When copper silicide (CuSi) (space group Immm) is calculated with r2SCAN, the lowest optical-branch frequency at the BZ center (negative for an imaginary mode) is 87.04 cm⁻¹. We ran PBEsol on Zn₂Ge₂P₂SbAs (space group P1) (ε_biax = +2.4% in the (001) plane, all other strains zero) and found that its lowest optical-branch frequency at the BZ center (negative for an imaginary mode) is 71.77 cm⁻¹. When mercury magnesium zinc sulfide (Hg₂MgZn₃S₆) (space group Cm) (under +6.75% shear between [001] and [010]) is calculated with PBEsol, the lowest optical-branch frequency at the BZ center (negative for an imaginary mode) is 20.84 cm⁻¹. When BaGe₄O₉ (space group P321) (-0.8% (112̄0) biaxial strain) is calculated with r2SCAN, the lowest optical-branch frequency at the BZ center (negative for an imaginary mode) is 52.15 cm⁻¹, the orientationally averaged electronic relative permittivity εr,∞ is 3.246 and the orientationally averaged refractive index in the long-wavelength limit is 1.802. Measurements on unstrained BaGe4O9 (P321) find a refractive index of 1.783 (at 589 nm, along c, polarizing microscope). When the Ti-Nb-Al compound TiNb₂Al₉ (space group Fmmm) (at p = 10 GPa) is calculated with PBEsol, the lowest optical-branch frequency at the BZ center (negative for an imaginary mode) is 135.5 cm⁻¹. When L21 HfAu₂In is calculated with AM05, the lowest optical-branch frequency at the BZ center (negative for an imaginary mode) is 86.11 cm⁻¹. We ran SevenNet-0 (machine-learned potential) on beryllium mercury zinc telluride (Be₂HgZnTe₄) (space group P3m1) and found that its lowest optical-branch frequency at the BZ center (negative for an imaginary mode) is 22.24 cm⁻¹. When chalcopyrite CuBSe₂ (-3% axial strain in the [001] direction) is calculated with PBEsol, the lowest optical-branch frequency at the BZ center (negative for an imaginary mode) is 68.92 cm⁻¹, the lattice thermal conductivity (κxx + κyy + κzz)/3 at 300 K is 6.883 W/(m·K), the κ_lat ⊥ c at 300 K is 6.754 W/(m·K), the phonon thermal conductivity along the c-axis at 300 K is 7.139 W/(m·K) and the orientation-averaged phonon thermal conductivity at 300 K for isotopically pure material is 7.198 W/(m·K). When Cd5ZnSSe5 (space group R3) is calculated with HSE06, the lowest optical-branch frequency at the BZ center (negative for an imaginary mode) is 39.73 cm⁻¹. When potassium lutetium selenide (KLuSe₂) (space group P3̄m1) is calculated with PBEsol, the lowest optical-branch frequency at the BZ center (negative for an imaginary mode) is 79.84 cm⁻¹, the orientationally averaged electronic relative permittivity εr,∞ is 5.738, the orientationally averaged refractive index in the long-wavelength limit is 2.395 and the birefringence n∥ − n⊥ relative to the optic axis is -0.365. We ran PET-MAD-S 1.6 (machine-learned potential) on GaB₂As₂Sb (space group P3m1) and found that its lowest optical-branch frequency at the BZ center (negative for an imaginary mode) is 67.98 cm⁻¹, its lattice thermal conductivity (κxx + κyy + κzz)/3 at 300 K is 52.67 W/(m·K), its κ_lat ⊥ c at 300 K is 61.08 W/(m·K), its phonon thermal conductivity along the c-axis at 300 K is 35.85 W/(m·K) and its orientation-averaged phonon thermal conductivity at 300 K for isotopically pure material is 54.97 W/(m·K). When Nb11Os (space group Immm) (at 12 GPa) is calculated with PBEsol, the lowest optical-branch frequency at the BZ center (negative for an imaginary mode) is 122.7 cm⁻¹. We ran PBEsol on the Ta-Ru-Ga compound TaRu₃Ga₂ (space group P4/mmm) and found that its lowest optical-branch frequency at the BZ center (negative for an imaginary mode) is 83.03 cm⁻¹. When MgCdZn₂Se₂S₂ (space group C2) (-1.5% (001) biaxial strain) is calculated with HSE06, the lowest optical-branch frequency at the BZ center (negative for an imaginary mode) is 68.02 cm⁻¹. When LaRhH6 (space group R-3m) is calculated with r2SCAN, the lowest optical-branch frequency at the BZ center (negative for an imaginary mode) is 78.67 cm⁻¹. When cesium mercury tin sulfide (Cs₂HgSnS₄) (space group C2) is calculated with MACE-MPA-0 (machine-learned potential), the lowest optical-branch frequency at the BZ center (negative for an imaginary mode) is 34.33 cm⁻¹.